{"formula": "GaV8C4(100) slab", "sg": "C2/m", "xc": "r2SCAN", "work function [eV]": 4.09}
{"formula": "GaZr6C4", "sg": "Cmcm", "xc": "r2SCAN", "formation energy [eV per atom]": -0.92}
{"formula": "GaInCu2O4", "sg": "P-3m1", "case": "oxygen vacancy (V_O), 2d position, fractional coordinates 1/3, 2/3, 0.1, growth conditions that best promote this defect", "xc": "r²SCAN with HSE06 band edges", "remark": "further charges may be stable", "formation energy with Fermi level at valence band top (charge 0) [eV]": 2.44}
{"formula": "AuSc3O(001) slab", "sg": "Imma", "xc": "r2SCAN", "surface energy [J/m²]": 1.72}
{"formula": "Ga2Au4Y3", "sg": "C2/m", "xc": "r2SCAN", "elastic constant (C46) [GPa]": -8.4}
{"formula": "junction between In0.3125Al0.6875As0.6875Sb0.3125 and MgS1−xSex (x = 0.75), pseudomorphic on InP(110)", "xc": "HSE06 with spin–orbit coupling", "remark": "this method failed a lab check: barrier for electrons", "electron barrier from the first layer into the second [eV]": -0.071}
{"formula": "CrB-type VB", "sg": "Cmcm", "experiment": "volume = 9.43 Å³/atom (diffraction)", "xc": "PBEsol", "volume [Å³ per atom]": 8.9}
{"formula": "ZrZn2N2", "sg": "P-3m1", "xc": "r2SCAN", "lowest optical phonon at the zone centre (negative if imaginary) [cm⁻¹]": 35.86}